First-principles data

We ran DFT-r2SCAN on MgMnSc4S8 (R3m, #160) and found that its vibrational entropy (50 K) is 28 J/(mol K), its vibrational entropy (100 K) is 106 J/(mol K), its vibrational entropy (200 K) is 266 J/(mol K), its vibrational entropy (298 K) is 385 J/(mol K), its vibrational entropy (600 K) is 616 J/(mol K) and its vibrational entropy (1000 K) is 791 J/(mol K).
We ran DFT-r2SCAN on La2Pd4AlSi3 (P-4m2) and found that its energy above hull is 22 meV/atom, its cohesive energy is 5.13 eV/atom, its states at Fermi level is 0.55 per eV per atom, its unenhanced Sommerfeld coefficient is 13.0 mJ/(mol K²) and its density is 7.27 g/cm³.
We ran PBEsol+DMFT on LaNi2P2 (I4/mmm, #139) (under biaxial strain of +1% in the (001) plane) and found that its electronic heat capacity coefficient γ is 4.905 mJ/(mol K²). Experiment gives LaNi2P2 (I4/mmm) a Sommerfeld coefficient of 7.4 mJ/(mol K²) (at low temperatures, from the heat capacity, on a polycrystal).
When Sc3IrRh2Ga3 (P-62m) is calculated with PBEsol+DMFT, the electronic heat capacity coefficient γ is 14.760 mJ/(mol K²).
When AgSnBi (F-43m, #216) is calculated with DFT-PBEsol, the lowest optical phonon at the zone centre (negative if imaginary) is 71.28 cm⁻¹, the mean linear thermal expansion coefficient at 300 K is 17.00 10⁻⁶/K, the mean Grüneisen parameter at 300 K is 2.127, the heat capacity at constant pressure at 300 K is 77.01 J/(mol K) and the entropy at 298.15 K is 152.43 J/(mol K).
We ran DFT-r2SCAN on Ni8FeS8 (Fm-3m, #225) and found that its energy above hull is 20 meV/atom, its cohesive energy is 4.31 eV/atom, its states at Fermi level is 0.67 per eV per atom, its unenhanced Sommerfeld coefficient is 26.9 mJ/(mol K²) and its density is 5.20 g/cm³.
We ran PBEsol+DMFT on Cr6WSi (Pm-3, #200) and found that its electronic heat capacity coefficient γ is 24.808 mJ/(mol K²).
When Hf4NbC4 (I4/m, #87) (under biaxial strain of -3% in the (001) plane) is calculated with PBEsol+DMFT, the electronic heat capacity coefficient γ is 11.853 mJ/(mol K²).
We ran DFT-r2SCAN on La4B2N5 (C2/m) and found that its energy above hull is 0.0 meV/atom, its cohesive energy is 6.26 eV/atom, its states at Fermi level is 0.11 per eV per atom, its unenhanced Sommerfeld coefficient is 2.9 mJ/(mol K²) and its density is 6.53 g/cm³.
We ran DFT-r2SCAN on CoNi (I41/amd, #141) and found that its energy above hull is 17 meV/atom, its cohesive energy is 4.70 eV/atom, its states at Fermi level is 0.76 per eV per atom, its unenhanced Sommerfeld coefficient is 3.60 mJ/(mol K²) and its density is 9.19 g/cm³.
We ran DFT-r2SCAN on TiAlWTa glass (atomic ratio Ti:Al:W:Ta = 39:30:25:6) (remark: a learned potential made the glass; some cells are partly ordered) and found that its vibrational entropy at 300 K is 3.64 k_B per atom and its zero-point energy is 37.9 meV/atom.
We ran DFT-r2SCAN on Cu2GeTeSe2 (Imm2, #44) and found that its energy above hull is 11 meV/atom, its cohesive energy is 3.40 eV/atom, its states at Fermi level is 0.03 per eV per atom, its unenhanced Sommerfeld coefficient is 0.36 mJ/(mol K²), its density is 5.79 g/cm³ and its formation energy with spin-orbit coupling is -0.233 eV/atom.